Computed values

HfGeSi2O8 (Pmmm) was studied in DFT (PBEsol), where its average electronic part of the relative permittivity equals 4.217 and its directionally averaged long-wavelength refractive index equals 2.054.
Within DFT (PBEsol), shandite-type Ni3Sn2S2 (R-3m) (-1.2% uniaxial strain along [0001]) is found to have a room-temperature resistivity of 41 micro-ohm cm. In experiments on unstrained Ni3Sn2S2 (R-3m), the resistivity is 40 μΩ cm (polycrystal, 98% dense, 300 K, Linseis LSR3-800).
cubic Ag (Fm-3m) (+3% shear strain between [110] and [001]) was studied in r2SCAN meta-GGA (remark: doubtful), where its strain energy equals 0.789 meV per atom.
tetragonal Zr-Au-In compound ZrAuIn2 (P4/mmm) was studied in r2SCAN meta-GGA, where its theoretical density equals 10.45 g/cm^3, its energy above the convex hull of competing phases equals 36 meV per atom, its energy of cohesion equals 3.92 eV per atom and its D(E_F) equals 0.39 per eV per atom.
Within PBEsol, fully quasi-harmonic, cubic Ag-Zn-Ga compound Ag6ZnGa (Fm-3m) is found to have a full-QHA α_V/3 at room temperature (PBEsol) of 24.5 ppm/°C.
Within r2SCAN meta-GGA, triclinic Tl2NiSbO5 (P1) is found to have a magnetic moment per atom of 0.0 Bohr magnetons per atom.
Within DFT (PBE), CsHgI (P63/mmc) is found to have an atomic volume of 51 Å^3/atom.
Within r2SCAN meta-GGA, orthorhombic ScOCl (Cmcm) is found to have a highest Γ-point phonon frequency without LO–TO splitting of 585 1/cm, a position of the strongest Raman peak between 120 and 400 cm⁻¹ of 198 1/cm, a differential Raman cross-section per unit volume of the most intense peak between 120 and 400 cm⁻¹ of 119.9 10⁻⁹ per cm and steradian, a differential Raman cross-section per unit volume summed over all non-LO lines between 120 and 400 cm⁻¹ of 267.2 10⁻⁹ per cm and steradian and a peak area of the strongest Raman mode in the 120–400 cm⁻¹ region normalized to the area of the entire spectrum of 31 %.
Within GW (G₀W₀@PBE), tetragonal NaBiSn2O6 (sodium bismuth tin oxide) (P4mm) is found to have a theoretical band gap of 2.6 eV.
trigonal Pt-Cu-Al compound PtCuAl3 (P3m1) was studied in DFT (PBE), where its atomic volume equals 16 Å^3/atom.
rhombohedral CaAl2Te4 (calcium aluminum telluride) (R-3m) was studied in r²SCAN+rVV10, where its ΔE_f equals -0.9 eV per atom.
Within r²SCAN+U, rhombohedral YFeO3 (yttrium iron oxide) (R3c) is found to have an atomic volume of 12 Å^3/atom. Measurements on YFeO3 (Pnma) find a volume of 11.19 Å³/atom (diffraction).
NiAs-type BeTe (P63/mmc) was studied in r²SCAN+rVV10, where its theoretical density equals 5.91 g/cm^3, its energy above the convex hull of competing phases equals 541 meV per atom, its energy of cohesion equals 3.12 eV per atom and its D(E_F) equals 0.12 per eV per atom. As measured, BeTe (F-43m) has a density of 5.09 g/cm³ and a cohesive energy of 661 kJ/mol, or 3.43 eV per atom (heats of formation).
Within DFT (PBEsol), Cs2AgBiCl6 double perovskite (Fm-3m) is found to have a G_H of 10.04 GPa, an aggregate Young's modulus Y (VRH) of 27.11 GPa, an elastic constant C11 of 48.72 GPa, an elastic constant C12 of 20.84 GPa and an elastic constant C44 of 8.04 GPa. Measurements on it find a C11 of 42.8 GPa (single crystal, 293 K, Brillouin light scattering), a C12 of 21.2 GPa (single crystal, 293 K, Brillouin light scattering) and a C44 of 8.6 GPa (give or take 1, at 293 K, by Brillouin light scattering, on a single crystal).
Within r2SCAN meta-GGA, hexagonal Li-Tc-Pt compound LiTc3Pt2 (P-6m2) is found to have a ΔE_f of -0.2 eV per atom.
tetragonal Ru-Cu-Ti compound RuCuTi2 (P4/mmm) (on the lattice of RuCuAl2) was studied in r2SCAN meta-GGA, where its theoretical band gap equals 0.0 eV.